orthorhombic PbSiTe3 (Cmc21, orthorhombic) | r²SCAN+rVV10 | magnetization M: 0.0 μB/atom
tetragonal Co3Cu2Be2Al2 (I4mm, tetragonal) | PBEsol | smallest principal value of the phonon-limited resistivity tensor at 300 K: 5.76 μΩ-cm | ratio of the resistivity along the least conductive direction to that along the most conductive: 1.82 | Ziman resistivity ρe-ph at T = 77 K: 0.69 μΩ-cm | phonon-limited (1/ρ)(dρ/dT) at T = 300 K: 0.41 % per K | τ_Drude(300 K): 37.2 fs | ħω_p (PBEsol): 4.41 eV
monoclinic vanadium dioxyfluoride (VO2F) (Cc, monoclinic) | HSE06 | theoretical Eg^dir: 3.33 eV
Li4Cu3AlP4 (P-43m) | r²SCAN, from the optical spectrum | Drude plasma frequency: 3.83 eV
trigonal Ra2MgF6 (P-3m1, trigonal) | r2SCAN | V/N: 15 Å3/atom
tetragonal Nb2Zn (I4/mmm, tetragonal) | r2SCAN | magnetization M: 0.0 μB/atom
TiNb (Pm-3m) | PBE | theoretical band gap: 0.0 eV
tetragonal GaInN2 (P-4m2, tetragonal) | PET-OMAD-S (machine-learned potential) (remark: without LO-TO splitting) | top zone-centre optical mode: 607 cm⁻¹
hexagonal Re2Ga (P63/mmc, hexagonal) | r2SCAN | theoretical band gap: 0.0 eV
CuAu-ordered GaAlAs2, [001] axis strained uniaxially by +2% | RPBE+D3 (remark: without LO-TO splitting) | top zone-centre optical mode: 367 cm⁻¹
trigonal lanthanum oxyselenide (La2O2Se) (P-3m1, trigonal) | BLYP | V/N: 22 Å3/atom; vs lab value: volume 20.44 Å³/atom (diffraction)
cubic cesium tin bromide (Pm-3m, cubic) | r²SCAN+rVV10 | electron band mass: 0.27 m0
cubic sodium telluride (Na2Te) (Fm-3m, cubic), uniaxial strain ∥ [001]: -3%, transverse dimensions constant | PBEsol | nearest-neighbor distance averaged over all atoms: 3.110 Å | smallest first-neighbour distance of tellurium: 3.110 Å | maximum first-shell bond length around tellurium: 3.110 Å
orthorhombic nickel aluminate (NiAl2O4) (Imma, orthorhombic) | r2SCAN | density: 4.52 g/cc | E_coh: 6.00 eV/atom; vs lab value: NiAl2O4 (spinel, Fd-3m): density 4.51 g/cm³ (X-ray density)
orthorhombic ScPtCd (Cmcm, orthorhombic) | r2SCAN | modulus of rigidity: 38.3 GPa | elastic modulus: 103 GPa
tetragonal Ru3Ag (P4/mmm, tetragonal) | PET-OMAD-S (machine-learned potential) | compression modulus: 237 GPa